Within r2SCAN, HfRh3Ge2 (space group P63/mmc) is found to have a field gradient Vzz (Hf) of -11.1 ×10²¹ V/m², a field gradient's asymmetry (Hf) of 0.00, a quadrupole coupling size (Hf) of 907 MHz, a highest NQR line (Hf) of 194 MHz, a field gradient Vzz (Ge) of 7.21 ×10²¹ V/m² and a field gradient's asymmetry (Ge) of 0.00.
Within r2SCAN+rVV10, K2PuHfSe4 (space group P2/m) is found to have a magnetisation of 0.31 T and a spin polarisation at Fermi level of 67 %.
Within PBEsol+DMFT at 600 K with a fixed double counting, paramagnetic, Ti3Mn4Al (space group P4/mmm) (double counting: fixed, bands: pbesol, kelvin: 600) is found to have a paramagnet's gap by DMFT of 0.0 eV, a mass enhancement by DMFT of 2.42, an electronic heat capacity coefficient γ by DMFT, per formula unit of 79.6 mJ/(mol K²), a paramagnet's largest lasting local moment along one axis by DMFT of 1.33 μB and a largest instantaneous local moment along one axis by DMFT of 2.35 μB.
Within r2SCAN, AlB2-type CrB2 (T/K = 300) is found to have a frequency below which heat is carried (50%) of 135 cm-1 and a frequency below which heat is carried (90%) of 281 cm-1.
Within r2SCAN, Mg3Ni20P6 (space group Fm-3m) is found to have a states at the Fermi level of 0.17 per eV per atom.
Ti3PoCl7 (space group P3m1) was studied in r2SCAN+U+rVV10, where its effective density of valence states at 300 K equals 1.1e+20 per cm³, its distance to the next valence band of its spin equals 0.04 eV and its distance to the valence top of the other spin equals 0.60 eV.
Within r2SCAN+rVV10 and r2SCAN, SrBi2Ta2O9 (space group Cmc2_1) is found to have a largest shear thickness coupling k2 of 16.9 %, a largest clamped film e31f of 1.25 C/m² and a largest harvesting figure of 6.7 GPa.
MgTiRhAl (space group F-43m) was studied in r2SCAN, where its electronic permittivity equals 21.5, its ionic permittivity equals 18.2, its refractive index equals 4.64, its birefringence equals 0.000, its reflectance below the gap equals 0.417 and its electronic polarisability equals 12.6 Å³ per formula unit.
Ag8Ga6Sn (space group R-3) was studied in r2SCAN, where its volume equals 18.7 Å³/atom.
Within HSE06, C18H6Ag2N14 (space group P21/c) is found to have a calculated band gap of 1.91 eV.
Within r2SCAN+rVV10, BaCaHgP2 (space group Cmc2_1) is found to have a field gradient Vzz (Ba) of 4.97 ×10²¹ V/m², a field gradient's asymmetry (Ba) of 0.89, a quadrupole coupling size (Ba) of 28.4 MHz, a highest NQR line (Ba) of 15.9 MHz, a field gradient Vzz (Ca) of 1.13 ×10²¹ V/m² and a field gradient's asymmetry (Ca) of 0.47.
Within r2SCAN+rVV10, ordered Rb3OBr0.5Cl0.5 (space group Cmmm) is found to have a mean Bader basin volume (Rb) of 29.4 Å³, a mean Bader basin volume (O) of 21.1 Å³, a mean Bader basin volume (Br) of 47.5 Å³ and a mean Bader basin volume (Cl) of 42.7 Å³.
Sr2V2O7 (space group Cmc2_1) was studied in r2SCAN, where its energy above hull equals 92 meV/atom, its cohesive energy equals 5.93 eV/atom and its density equals 4.65 g/cm³.
Within r2SCAN, YMgNi2Ge2 (space group P-3m1) is found to have a resistivity times mean free path along worst axis of 17.7 ×10⁻¹⁶ Ω m².
Within PBEsol, the (100) surface plane of orthorhombic gersdorffite (NiAsS) (film 5.6 angstroms in thickness) is found to have a density of states within about 0.2 eV of the Fermi level of 0.533 states/eV per atom.
Ag4Te2S (space group C2/m) was studied in r2SCAN, where its permittivity at 633 nm (ε1) equals 7.7 and its permittivity at 633 nm (ε2) equals 12.
Measurements on NiSi (Pnma) find a plasma energy of 3.8 eV (Drude fit to optical constants). MnP-type NiSi (space group Pnma) was studied in r2SCAN, where its plasma frequency equals 5.43 eV, its rms Fermi velocity equals 7.45 ×10⁵ m/s, its resistivity times mean free path equals 12.8 ×10⁻¹⁶ Ω m², its lowest plasma frequency equals 5.06 eV, its highest plasma frequency equals 5.71 eV and its resistivity times mean free path along best axis equals 10.9 ×10⁻¹⁶ Ω m².
Within r2SCAN, La2Ni4GaSb3 (space group P-4m2) is found to have a states at the Fermi level per eV per atom of its element (Sb 5p) of 0.27.
Within r2SCAN, Ni8GaAs2 (space group Immm) is found to have a states at the Fermi level per eV per atom of its element (Ni 3d) of 0.51, a states at the Fermi level per eV per atom of its element (Ga 4s) of 0.025, a states at the Fermi level per eV per atom of its element (Ga 4p) of 0.22, a states at the Fermi level per eV per atom of its element (As 4s) of 0.041 and a states at the Fermi level per eV per atom of its element (As 4p) of 0.27.
Within r2SCAN with spin–orbit coupling, Ba3CeS7 (space group Imm2) is found to have a valence spin splitting of 0.00 meV and a conduction spin splitting of 88 meV.
Within r2SCAN, Ca2NiCu2 (space group Immm) is found to have a states at the Fermi level per eV per atom of its element (Ca 3d) of 0.36, a states at the Fermi level per eV per atom of its element (Ni 3d) of 0.58 and a states at the Fermi level per eV per atom of its element (Cu 3d) of 0.089.
Within r2SCAN, a neutral O monovacancy in La2W2O9 (space group P-1) (Wyckoff position 2i (0.36, 0.2, 0.05), O-rich limit) is found to have a unrelaxed formation energy of 5.40 eV and a change of net moment of 0.0 μB.
MgFe2(PO4)2 (space group C2/c) was studied in r2SCAN+U, where its nearest neighbours (P–O) equals 1.49 Å, its nearest neighbours (Fe–O) equals 1.96 Å and its nearest neighbours (Mg–O) equals 1.96 Å.
A F substitutional on O in wolframite-type GaTaO4 (space group P2/c) (Wyckoff site 4g, x = 0.23, y = 0.11, z = 0.92) was studied in r2SCAN with HSE06 band edges, where its zero phonon line (hole capture at charge 0) equals 4.32 eV, its relaxation energy (hole capture at charge 0) equals 1.12 eV, its mean phonon energy (hole capture at charge 0) equals 69 meV, its lower bound on the Huang Rhys factor (hole capture at charge 0) equals 16.3, its classical barrier to nonradiative capture (hole capture at charge 0) equals 2.28 eV and its emission peak if radiative (hole capture at charge 0) equals 3.20 eV.